Simulation summary

cubic V3Sb(100)/cubic C(100)
functional: r²SCAN+rVV10
minimum atom–atom distance between film and substrate: 2.20 Å
dipole-induced potential shift at the interface: -1.32 eV

trigonal ScGa2RhO6 (10-11) [P-3m1]
functional: DFT (r2SCAN)
surface energy: 1.37 J m-2

tetragonal Mn3Fe [P4/mmm]
functional: DFT (r2SCAN)
shear modulus G: 73.6 GPa
modulus of elasticity: 173 GPa
lateral contraction ratio ν: 0.18
crystal density: 6.70 g/cc
modulus of hydrostatic compression: 88.8 GPa
Ranganathan–Ostoja-Starzewski anisotropy index: 1.1

monoclinic C20H10F8N2 [P2_1]
functional: r²SCAN+rVV10
volume: 9.8 Å^3/atom

claudetite I (arsenious oxide), free holes
functional: HSE06 + spin-orbit coupling
absolute Seebeck coefficient S(T = 300 K) at doping level N = 1e+18 cm⁻³: 664 uV/K
absolute Seebeck coefficient S(T = 300 K) at doping level N = 1e+19 cm⁻³: 465 uV/K
absolute Seebeck coefficient S(T = 300 K) at doping level N = 1e+20 cm⁻³: 270 uV/K
absolute Seebeck coefficient S(T = 300 K) at doping level N = 1e+21 cm⁻³: 100 uV/K

24R-carborundum, aluminum dopant on a carbon site (Al_C), site 3a: 0 0 0.24
functional: r²SCAN with HSE06 band edges
remark: further charges may be stable
acceptor level (0/−) above Ev: 2.25 eV
acceptor level (0/−) below Ec: 0.36 eV
experimental value: SiC (4H, P63mc): defect level above the valence band 200 meV (for Al, shallow acceptor), defect level above the valence band 200 meV (for Al, acceptor, approximate)

Ruddlesden–Popper Sr3Ti2O7 [I4/mmm]
functional: PBE0
calculated energy band gap: 4.22 eV
experimental value: band gap 3.44 eV (powder, 295 K, diffuse reflectance)

tetragonal Ba2Ca2As2O [I4/mmm], absolute temperature 600 K
functional: r²SCAN+rVV10
median MFP of heat-carrying phonons: 18 nm
median vg (heat carriers): 2.4 km s⁻¹
median lifetime of the phonons responsible for heat conduction: 5.6 ps

orthorhombic LiH2AsO4 (lithium dihydrogen arsenate) [Pna2_1], (010) surface, Li-terminated, with 2 O beneath, from the bulk band edges
functional: hybrid DFT (HSE06)
surface electron affinity (EA): 2.59 eV

Y3Ge4 [Cmcm]
functional: DFT (r2SCAN)
elastic stiffness constant C11: 135 GPa
elastic stiffness constant C12: 49.7 GPa
elastic stiffness constant C13: 49.8 GPa
elastic stiffness constant C22: 162 GPa
elastic stiffness constant C23: 45.5 GPa
elastic stiffness constant C33: 137 GPa

orthorhombic CuPtO2 [Pmmm]
functional: hybrid DFT (HSE06)
maximum absolute site-projected moment within Cu spheres: 0.64 μB

CsBa2SnS4Cl [P21/c]
functional: revPBE+D3
volume: 30.8 Å^3/atom
experimental value: volume 30.44 Å³/atom (153 K, diffraction)

triclinic Ba2MgFe2B2P4O18 [P-1]
functional: r²SCAN+U
average spin moment per Fe atom including induced moments: 4 μB

tetragonal BaCrC [P4/nmm]
functional: r²SCAN + spin-orbit coupling
orbital magnetic moment of barium with spins along c: -0.002 μB
orbital moment of Ba for a-axis magnetisation: -0.002 μB
orbital moment of Cr for a-axis magnetisation: -0.024 μB

tetragonal Ga2Se5 [I4/m]
functional: hybrid DFT (HSE06)
calculated direct gap Eg^dir: 2.35 eV
calculated Eg (with SOC): 2.26 eV

rhombohedral AlS (aluminium monosulfide) [R-3m]
functional: DFT-LDA
lowest zone-center optical phonon frequency (negative if imaginary): 85.85 1/cm

trigonal NaTlGeF6 [P312]
functional: DFT (r2SCAN)
calculated lowest direct bandgap including spin-orbit interaction: 5.44 eV

tetragonal Y4AgZn3 [P4/mmm]
functional: DFT (r2SCAN)
ε′(633 nm): -0.58
imaginary part of the dielectric function at 633 nm: 15

monoclinic La8Co2N [C2/m]
functional: DFT (r2SCAN)
elastic stiffness constant C11: 34.7 GPa
elastic stiffness constant C12: 14.7 GPa
elastic stiffness constant C13: 21.3 GPa
elastic stiffness constant C22: 71.3 GPa
elastic stiffness constant C23: 15.4 GPa
elastic stiffness constant C33: 34.1 GPa

orthorhombic ScPoBr [Pmmn]
functional: r²SCAN+rVV10
calculated direct gap Eg^dir: 0.58 eV
calculated Eg (with SOC): 0.09 eV

pyrite-type MgSe2 [Pa-3], nitrogen dopant on a selenium site (N_Se)
functional: r²SCAN with HSE06 band edges
remark: further charges may be stable
acceptor level (0/−) above Ev: 0.69 eV
acceptor level (0/−) below Ec: 1.94 eV

trigonal Sr3SeS2 [P-3m1]
functional: GW (G₀W₀@r²SCAN)
calculated direct gap Eg^dir: 4.65 eV
quasiparticle renormalization factor Z at the VBM: 0.79
quasiparticle weight at the conduction band minimum: 0.83
calculated Eg (with SOC): 4.03 eV
calculated lowest direct bandgap including spin-orbit interaction: 4.59 eV

Li6CdIn [Amm2]
functional: DFT (r2SCAN)
Bader volume averaged over Li sites: 4.2 Å^3
Bader volume averaged over Cd sites: 58.1 Å^3
Bader volume averaged over In sites: 62.3 Å^3

monoclinic Bi14O16(SeO4)5 [C2], oxygen vacancy (V_O), 4c site (0.23, 0.22, 0.31)
functional: r²SCAN with HSE06 band edges
remark: further charges may be stable
double donor level (2+/+) above Ev: 2.51 eV
double donor level (2+/+) below Ec: 1.35 eV
donor level (+/0) above Ev: 2.79 eV
donor level (+/0) below Ec: 1.07 eV

orthorhombic CdSb2 [Pna2_1]
functional: r²SCAN+rVV10
calculated energy band gap: 0.91 eV

baddeleyite-type hafnium(IV) oxide, tin–indium complex (Sn_Hf–In_Hf)
functional: hybrid DFT (HSE06)
remark: the host may rearrange around In_Hf–Sn_Hf(+1)
total magnetic moment in charge state +1: 2 μB

Na2ScTiO4 [P2/m]
functional: TASK
maximum spin magnetic moment on a single atom: 0.904 μB

BaSrCa2Ni [P4/mmm]
functional: DFT (r2SCAN)
ε2^inter(3 eV): 5.0
ε2^inter(5 eV): 1.8

hexagonal SnNbS2 [P-6m2]
functional: DFT (r2SCAN)
ρλ along the worst axis: 71.0 ×10⁻¹⁶ Ω m²

monoclinic CsNaCdCl4 [P2_1/m]
functional: r²SCAN+rVV10
E(VB) − E(VB−1): 0.00 eV

KLiSO4 [P31c]
functional: diffusion Monte Carlo on cohesion (with LDA's fixed nodes)
DMC atomization energy per atom: 4.47 eV/atom

kieserite-type MgSeO4·H2O [C2/c], at 300 K
functional: DFT (r2SCAN)
50% thermal conductivity accumulation frequency at 100 nm grain size: 75 1/cm